Computed values

- tetragonal Ca₃GeO₅ [P4/nmm, #129]: r²SCAN volumetric mass density 3.49 g/cm3, energy relative to the most stable decomposition products 37 meV per atom, cohesive energy 5.56 eV/atom [expt.: Ca3GeO5 (triclinic, P-1): density 3.55 g/cm³]
- orthorhombic Sr(OH)₂·H₂O [Pmc2₁, #26]: r²SCAN atomic volume 9.3 A^3/atom
- hexagonal CaTaB₄ [P6/mmm, #191]: GGA-PBEsol net magnetic moment μ 0.00 Bohr magnetons per atom
- rutile-type iridium(IV) oxide, under 3 GPa pressure: GGA-PBEsol phonon contribution to the basal-plane electrical resistivity at 300 K 6.728 uOhm cm, c-axis electron-phonon resistivity at 300 K 10.98 uOhm cm, total EPC strength λ 0.155, electronic MFP λ_e (T = 300 K) 16.72 nm [expt.: IrO2 (rutile, P42/mnm) at ambient pressure: resistivity 28 μΩ cm (single crystal, in the basal plane, 300 K, resistivity), resistivity 49 μΩ cm (single crystal, along c, 300 K, resistivity)]